Calculated properties

Crystal	Space group	System	Theory	Remark	Result	measured
LiErS2	No. 166	-	r²SCAN	-	ε_inf 5.32; ε_ion 12.7; RI 2.31; linear birefringence 0.204; normal-incidence reflectance below the band gap 0.156; αe 11.2 Å³ per formula unit	-
Na2LiMnH6	No. 225	-	r2SCAN with spin–orbit coupling	-	magnetocrystalline anisotropy constant -0.70 MJ/m³; MCA energy -0.41 meV per magnetic atom	-
InAlSTe	Pm	+0.5% biaxial strain in the (001) plane	PBEsol	-	lattice parameter a 4.712 Å; lattice parameter b 4.060 Å; c-axis lattice parameter 10.75 Å; volumetric mass density 4.868 g/cm3; mean nearest-neighbour (NN) spacing 2.545 Å; d_min(Al–first shell) 2.302 Å	-
AgNi2SbTe4	No. 121	-	r²SCAN	-	bulk elastic modulus 55 GPa	-
Cs3FeCl5	I4/mcm	-	r2SCAN+U+rVV10	-	total magnetic moment per atom 0.44 μB/atom	-
La4GeAsI2	No. 10	-	r2SCAN+rVV10	-	D(EF) with spin-orbit interaction 0.49 per eV per atom	-
InAlSb2	P-4m2	-	HSE06	-	volume per atom 32.0 Å³/atom	-
CuBS2	No. 122	-	r²SCAN	without LO-TO splitting	highest-frequency Γ mode without LO–TO splitting 653 cm^-1	-
Zr6CoGa2	No. 189	-	r²SCAN	-	Zr 4d orbital occupancy per atom 3.0; zirconium 4d band centre (filled states only, Fermi level at zero) -1.53 eV; Co 3d orbital occupancy per atom 7.9; cobalt 3d band centre (filled states only, Fermi level at zero) -2.08 eV; Ga 4s orbital occupancy per atom 1.2; gallium 4s band centre (filled states only, Fermi level at zero) -6.37 eV	-
Sc2ZrZn	P4/mmm	-	r²SCAN	-	density of states at the Fermi level 0.92 per eV per atom	-
Pt2Ge/GaSb (001) Schottky junction	-	-	r²SCAN	-	interfacial energy per unit area (γ_int) -0.10 J/m2	-
Li2MgPuSe4	No. 10	-	HSE06	-	computed band gap Eg 1.17 eV	-
ScZrNiRu	No. 47	-	r²SCAN	-	computed band gap Eg 0.00 eV	-
Heusler Ni2VSn	No. 225	-	PBEsol	-	volume per atom 13.2 Å³/atom	volume = 13.74 Å³/atom (diffraction)
YScN2	No. 123	1 + 1 superlattice	WC	-	arithmetic mean of the Voigt and Reuss shear moduli 140.3 GPa; Young's modulus (Voigt–Reuss–Hill average) 336.4 GPa; isotropic Poisson ratio (VRH) 0.199; speed of sound (longitudinal, polycrystalline) 8.460 km/s; isotropic aggregate VS 5.187 km/s; elastic Debye temperature θD 727.1 K	-
La6Pt13Zn4	No. 229	-	r²SCAN	-	perceptual lightness L* 75; a* 2; yellowness (b*) 6; CIELAB chroma C* 6	-
TlF	P4/nmm	-	r2SCAN+rVV10	-	NN Tl–F separation 2.42 Å	-
BaCuInS3	No. 63	-	Meep, on r2SCAN with the gap of HSE06	-	ER of the wire-grid polarizer (WGP) at 193 nm 32.9 dB; wire-grid transmission for the passed polarisation at 193 nm 24 %	-
Sc2IrO6	No. 136	-	r²SCAN	-	volume per atom 11.7 Å³/atom	-
RhSn2	No. 140	-	r²SCAN	-	energy required to separate the solid into free neutral atoms 4.34 eV/atom	-
wurtzite aluminium antimonide	-	holes	r2SCAN with spin–orbit coupling	The undoped crystal's own electrons and holes change the coefficient by 10 μV/K or more up to 10¹⁸ per cm³ at 900 K, and the second set's often at heavier doping and lower temperature too. Those values hang on the gap, and on giving electrons and holes the same relaxation time. r2SCAN usually makes a gap too narrow. HSE06 gives these bands a gap of 1.42 eV	maximum PF/τ at 300 K 3.9 ×10¹⁰ W/(m K² s); maximum PF/τ at 600 K 12 ×10¹⁰ W/(m K² s); maximum PF/τ at 900 K 23 ×10¹⁰ W/(m K² s)	-
GaAs (gallium(III) arsenide)	-	-	AM05	-	bulk elastic modulus 67 GPa	bulk modulus = 75 GPa (cubic)
ordered In0.5Al0.5N	No. 156	-1.5% uniaxial strain along [0001]	r²SCAN	-	volume per atom 12.9 Å³/atom	-
Zr2Pd2GaBi	I-42d	-	HSE06	-	computed Eg (direct) 0.65 eV; computed band gap in the presence of spin-orbit coupling 0.61 eV; computed direct gap Eg,dir with spin-orbit coupling included 0.61 eV	-
Li3PaPu3S8	No. 166	-	r²SCAN	-	valence band effective density of states Nv at 300 K 3.1e+20 per cm³; energy separation to the next valence band of the same spin 0.58 eV; energy spacing ΔE between the α- and β-spin valence-band tops 2.31 eV	-
amorphous Si30Ge19S37Te14	-	-	r2SCAN+rVV10	a learned potential made the glass	specific mass 3.20 g/cm3	-
Sc5InGa2	No. 140	-	r²SCAN	-	ΘCW 61 K	-
Ca2MgAs2	No. 36	interstitial arsenic (As_i)	HSE06	-	(2+/+) thermodynamic transition level above the valence band edge 0.00 eV; (2+/+) thermodynamic transition level below the conduction band edge 1.89 eV; (+/-) thermodynamic transition level above the valence band edge 0.82 eV; (+/-) thermodynamic transition level below the conduction band edge 1.08 eV	-
PdPtCu	I4mm	-	r²SCAN	-	modulus of the copper nuclear quadrupole coupling e²Qq/h 4.12 MHz; highest zero-field quadrupole resonance frequency of the Cu nuclei 2.06 MHz	-
BaLaPd2P2	No. 12	-	HSE06	-	DOS within ~0.4 eV of EF 0.216 states/eV per atom	-
zero-dimensional perovskite tetracesium lead hexabromide	-	-	r2SCAN+D3	-	lattice parameter a 13.683 Å; c-axis lattice parameter 17.308 Å	a = 13.695, c = 17.303 Å (single crystal, single-crystal X-ray diffraction)
amorphous As28Ge35Se37	-	-	r2SCAN with HSE06's shift	a learned potential made the glass	n at 1550 nm 3.535	-